Simulation summary

1. open-framework Si (Si24), at a temperature of 300 K: r2SCAN meta-GGA lattice thermal conductivity 70 W/(m K), isotopically pure lattice thermal conductivity 73 W/(m K), lattice thermal conductivity in 100 nm grains 21 W/(m K), lattice thermal diffusivity 44 mm²/s, isochoric heat capacity 1.59 MJ/(m³ K), heat capacity weighted anharmonic linewidth percent of frequency 0.31 [experiment: Si (diamond, Fd-3m): thermal conductivity = 1.5 W/(cm K)]
2. monoclinic KSbS2 (C2/c, monoclinic), at a temperature of 300 K: r2SCAN+rVV10 lattice thermal conductivity 1.7 W/(m K), isotopically pure lattice thermal conductivity 1.7 W/(m K), lattice thermal conductivity in 100 nm grains 1.4 W/(m K), lattice thermal diffusivity 1.3 mm²/s, isochoric heat capacity 1.36 MJ/(m³ K), heat capacity weighted anharmonic linewidth percent of frequency 4.1 [experiment: thermal conductivity = 1.58 W/(m K) (300 K)]
3. orthorhombic FeAs2 (Pnnm, orthorhombic), at a temperature of 300 K: r2SCAN meta-GGA lattice thermal conductivity (a) 38 W/(m K), lattice thermal conductivity (b) 35 W/(m K), lattice thermal conductivity (c) 41 W/(m K)
4. Er2(SeO3)3 (P-1), at 300 K: r2SCAN meta-GGA lattice thermal conductivity 2.0 W/(m K), isotopically pure lattice thermal conductivity 2.1 W/(m K), lattice thermal conductivity in 100 nm grains 1.6 W/(m K), lattice thermal diffusivity 0.96 mm²/s, isochoric heat capacity 2.14 MJ/(m³ K), heat capacity weighted anharmonic linewidth percent of frequency 3.4
5. HgZnS2 (P-4m2), at 300 K: r2SCAN meta-GGA lattice thermal conductivity 2.4 W/(m K), isotopically pure lattice thermal conductivity 2.4 W/(m K), lattice thermal conductivity in 100 nm grains 1.9 W/(m K), lattice thermal diffusivity 1.4 mm²/s, isochoric heat capacity 1.70 MJ/(m³ K), heat capacity weighted anharmonic linewidth percent of frequency 3.4
6. orthorhombic Mg2GaSbN4 (Pmn21, orthorhombic), at a temperature of 300 K: r2SCAN meta-GGA lattice thermal conductivity 63 W/(m K), isotopically pure lattice thermal conductivity 66 W/(m K), lattice thermal conductivity in 100 nm grains 20 W/(m K), lattice thermal diffusivity 27 mm²/s, isochoric heat capacity 2.30 MJ/(m³ K), heat capacity weighted anharmonic linewidth percent of frequency 0.43
7. orthorhombic Ca5Al2P6 (Pbam, orthorhombic), at a temperature of 300 K: r2SCAN meta-GGA lattice thermal conductivity (a) 4.0 W/(m K), lattice thermal conductivity (b) 3.3 W/(m K), lattice thermal conductivity (c) 6.0 W/(m K)
8. orthorhombic Ba2ZnSe3 (Pnma, orthorhombic), at a temperature of 300 K: r2SCAN+rVV10 lattice thermal conductivity 1.5 W/(m K), isotopically pure lattice thermal conductivity 1.5 W/(m K), lattice thermal conductivity in 100 nm grains 1.2 W/(m K), lattice thermal diffusivity 1.1 mm²/s, isochoric heat capacity 1.37 MJ/(m³ K), heat capacity weighted anharmonic linewidth percent of frequency 1.7
9. FeVO4-II, at a temperature of 300 K: r2SCAN+U lattice thermal conductivity (a) 13 W/(m K), lattice thermal conductivity (b) 9.5 W/(m K), lattice thermal conductivity (c) 9.4 W/(m K)
10. monoclinic Gd3BiO3 (C2/m, monoclinic), at a temperature of 300 K: r2SCAN meta-GGA lattice thermal conductivity 2.5 W/(m K), isotopically pure lattice thermal conductivity 2.5 W/(m K), lattice thermal conductivity in 100 nm grains 1.8 W/(m K), lattice thermal diffusivity 1.3 mm²/s, isochoric heat capacity 1.87 MJ/(m³ K), heat capacity weighted anharmonic linewidth percent of frequency 3.1
11. monoclinic BaMnB2O5 (P21/c, monoclinic), at a temperature of 300 K: r2SCAN+U lattice thermal conductivity (a) 2.6 W/(m K), lattice thermal conductivity (b) 2.3 W/(m K), lattice thermal conductivity (c) 2.4 W/(m K)
12. monoclinic Ca2NbMoO6 (P21/c, monoclinic), at a temperature of 600 K: r2SCAN+U lattice thermal conductivity 3.2 W/(m K), isotopically pure lattice thermal conductivity 3.2 W/(m K), lattice thermal conductivity in 100 nm grains 2.7 W/(m K), lattice thermal diffusivity 1.0 mm²/s, isochoric heat capacity 3.17 MJ/(m³ K), heat capacity weighted anharmonic linewidth percent of frequency 4.8
13. orthorhombic CoPt3O6 (Cmmm, orthorhombic), at a temperature of 300 K: r2SCAN+U lattice thermal conductivity 30 W/(m K), isotopically pure lattice thermal conductivity 30 W/(m K), lattice thermal conductivity in 100 nm grains 14 W/(m K), lattice thermal diffusivity 11 mm²/s, isochoric heat capacity 2.70 MJ/(m³ K), heat capacity weighted anharmonic linewidth percent of frequency 0.83
14. Ba2(C3O3N3)(OCN) (P-1), at 300 K: r2SCAN meta-GGA lattice thermal conductivity (a) 1.1 W/(m K)
15. monoclinic CsSc5S8 (C2/m, monoclinic), at a temperature of 600 K: r2SCAN meta-GGA lattice thermal conductivity 1.5 W/(m K), isotopically pure lattice thermal conductivity 1.5 W/(m K), lattice thermal conductivity in 100 nm grains 1.3 W/(m K), lattice thermal diffusivity 0.85 mm²/s, isochoric heat capacity 1.74 MJ/(m³ K), heat capacity weighted anharmonic linewidth percent of frequency 4.3
16. tetragonal Mn2VF6 (P42/mnm, tetragonal), at a temperature of 300 K: r2SCAN+U lattice thermal conductivity 7.0 W/(m K), isotopically pure lattice thermal conductivity 7.0 W/(m K), lattice thermal conductivity in 100 nm grains 5.5 W/(m K), lattice thermal diffusivity 2.5 mm²/s, isochoric heat capacity 2.77 MJ/(m³ K), heat capacity weighted anharmonic linewidth percent of frequency 2.6